BaBi2 [No. 11] by r2SCAN+rVV10 => calculated band-gap energy 0.00 eV
RaNi2(AsO4)2 [No. 148] by r2SCAN+U => ΔE_f -1.84 eV/atom
Mo3Al2N [No. 213] by r²SCAN => magnetic moment per atom 0.00 Bohr magnetons per atom
a-Tm0.7Al0.3O0.91N0.39 on top of gallium nitride by r2SCAN with hybrid band edges (remark: a learned potential made the glass; this method failed a lab check: barrier for electrons; 4f levels left out) => conduction band offset (barrier for electrons) 1.211 eV
PtGe2 [No. 225] by DFT-LDA => average volume per atom 17.6 Å^3/atom; vs measured: PtGe2 (Pnnm): volume 17.39 Å³/atom (diffraction)
Na2S [Pnma], electrons by HSE06 with spin–orbit coupling => Seebeck coefficient S at room temperature and doping concentration 1e+18 cm⁻³ -328 μV K⁻¹, Seebeck coefficient S at room temperature and doping concentration 1e+19 cm⁻³ -147 μV K⁻¹, Seebeck coefficient S at room temperature and doping concentration 1e+20 cm⁻³ -40 μV K⁻¹
Ag2CdSnSe2S2 [No. 42], vacancy on the Ag sublattice, in the growth regime where the defect forms most readily by r2SCAN+rVV10 with HSE06 band edges => formation energy at the VBM for charge state +1 1.00 eV, formation energy at the VBM for charge state 0 0.88 eV, formation energy at the VBM for charge state -1 0.92 eV
W(110) on LiNbO3(11−20) (lithium niobate structure) by r2SCAN+rVV10 => interfacial separation 1.40 Å
CeEr3S6 [No. 11], for T = 600 K by r²SCAN => third-order anharmonic force in classically sampled thermal configurations as a percent of the harmonic force 24, four-phonon scattering as a percentage of all scattering of heat-carrying phonons 9, coherence contribution to lattice thermal conductivity in percent 15
rhodium(111)–magnesium oxide (001) interface by r2SCAN+rVV10 => interfacial separation 2.54 Å
Fr2MgH4 [No. 139] by r²SCAN => VB1–VB2 splitting 0.26 eV
GeTe [No. 166] by r2SCAN+rVV10 => interband ε_2 at 0.5 eV 0.45, interband ε_2 at 0.75 eV 5.4, interband ε_2 at 1 eV 10, interband ε_2 at 1.25 eV 12, interband ε_2 at 1.5 eV 13, interband ε_2 at 2 eV 16
Pt5Al [No. 123] by MEAM (force field) (remark: without LO-TO splitting) => highest optical phonon frequency at Γ 394 cm⁻¹
MgHg2ZnTe4 [No. 156] by DFT-LDA => ΔE_f -0.35 eV/atom
Ba8Bi4O17 [No. 107] by r2SCAN shifted to the HSE06 gap => refractive index at 589 nm (E ⊥ c) 2.40, refractive index at 589 nm for light polarized along c 2.35
Co6Al5Ge [Cmmm], (010) surface, 18.0 Å film by GGA-PBEsol => electron work function 4.90 eV
Sr2TaMoO6 [I4/m] by r2SCAN+U => energy above the hull (EAH) 0.0 meV/atom, calculated density 6.93 g/cm³, spin-orbit-corrected formation energy per atom -3.095 eV/atom
Mg6AuZn [No. 139] by optB88-vdW => calculated band-gap energy 0.00 eV
Ti6O2N [No. 162] by r²SCAN => calculated density 5.08 g/cm³, E_hull (compound itself excluded from the hull) 23 meV/atom, cohesive energy of the solid 6.06 eV/atom, DOS(E_F) 0.67 per eV per atom
NiInCr4S8 [No. 216] by r²SCAN (remark: without LO-TO splitting) => highest optical phonon frequency at Γ 406 cm⁻¹
Tl2HgSnTe4 [No. 121] by r2SCAN+rVV10 => electric field gradient V_zz at Tl -4.91 ×10²¹ V/m², electric field gradient V_zz at Sn 0.83 ×10²¹ V/m², electric field gradient asymmetry η at the tin nucleus 0.00, electric field gradient V_zz at Te 37.7 ×10²¹ V/m², electric field gradient asymmetry η at the tellurium nucleus 0.85
germanium-arsenic-selenium glass (5 at.% Ge, 23 at.% As and 72 at.% Se) by r2SCAN+rVV10 (remark: a learned potential made the glass; this method failed its lab check; its conductivities tend to be low) => AF thermal conductivity at room temperature 0.147 W/(m K), thermal diffusivity at room temperature 0.111 mm²/s
ordered In0.2Ga0.8Sb [No. 160], under biaxial strain of +2.4% in the (0001) plane by r²SCAN => strain energy 11.48 meV/atom, average in-plane stress (tensile positive) 2.445 GPa
spinel MgGa2O4 [No. 227] by r²SCAN => energy above the hull (EAH) 20 meV/atom, cohesive energy of the solid 5.05 eV/atom, calculated density 5.22 g/cm³; vs measured: density 5.298 g/cm³ (spinel, X-ray density)